With r2SCAN, we obtain for Y2Fe3 (space group Cmce) a mean Bader charge (Y) of 1.42 e and a mean Bader charge (Fe) of -0.95 e. Calculations on SrMgAuGe2 (space group I-4m2) with r2SCAN yield a states at the Fermi level of 0.22 per eV per atom. Calculations on LuNi4P2 (space group P42/mnm) with r2SCAN (remark: metallic, and in good metals electrons carry most of the heat) yield a bulk over shear modulus of 2.24, a longitudinal sound speed of 5.77 km/s, a transverse sound speed of 3.05 km/s, a mean sound speed of 3.41 km/s, a Debye temperature of 439 K and a minimum lattice thermal conductivity of 1.2 W/(m K). As measured, it has a Debye temperature of 420 K (from the low-temperature heat capacity, on a polycrystal). With HSE06, we obtain for C20H8F10O4 (space group P-1) a calculated band gap of 3.25 eV. Calculations on a-SnInGaOx (Sn:In:Ga = 71:20:9) with r2SCAN+rVV10 (remark: a learned potential made the glass; this method failed its lab check; its conductivities tend to be low) yield a Allen-Feldman thermal conductivity at 300 K of 0.821 W/(m K) and a thermal diffusivity at 300 K of 0.331 mm²/s. With PET-OMat-S (machine-learned potential), we obtain for FeNi4 (space group Immm) a shear modulus (Hill average) of 90.47 GPa, a Young's modulus (Hill average) of 232.6 GPa, a Poisson's ratio (Hill average) of 0.285, a longitudinal speed of sound in a polycrystal of 5.844 km/s, a transverse speed of sound in a polycrystal of 3.203 km/s and an elastic Debye temperature of 478.9 K. With r2SCAN, we obtain for a neutral missing Hf atom in Ba4HfTi3O12 (space group I4mm) (under hafnium-rich conditions) (remark: Another defect let the crystal relax to a form that is 4 meV per atom lower, so the crystal is unstable at 0 K) a unrelaxed formation energy of 18.07 eV and a change of net moment of 2 μB. With r2SCAN+rVV10, we obtain for Ni2VTe3 (space group P21/m) an elastic constant (C11) of 40.4 GPa, an elastic constant (C12) of 21.6 GPa, an elastic constant (C13) of 23.6 GPa, an elastic constant (C22) of 82.8 GPa, an elastic constant (C23) of 21.9 GPa and an elastic constant (C33) of 87.0 GPa. Calculations on stannite CuZn2GaSe4 (space group I-42m) with HSE06 + spin-orbit coupling yield a undoped Seebeck coefficient (900 K) of -685 μV/K. Calculations on an AgIn5Se8 (001) (P-42m)/AlInP2 (100) (P-4m2) [zincblende (110)] junction with r2SCAN+rVV10 yield a work of separation of 0.36 J/m², a shortest distance across of 2.43 Å and an interface dipole of 0.23 eV. Calculations on Zn2P3Cl (space group C2/c) with r2SCAN yield an energy above hull of 44 meV/atom, a cohesive energy of 2.95 eV/atom and a density of 3.71 g/cm³. With rigid-ion Morse (force field), we obtain for Ba2ZrTiO6 (space group P4/mmm) a volume of 13.9 Å³ per atom.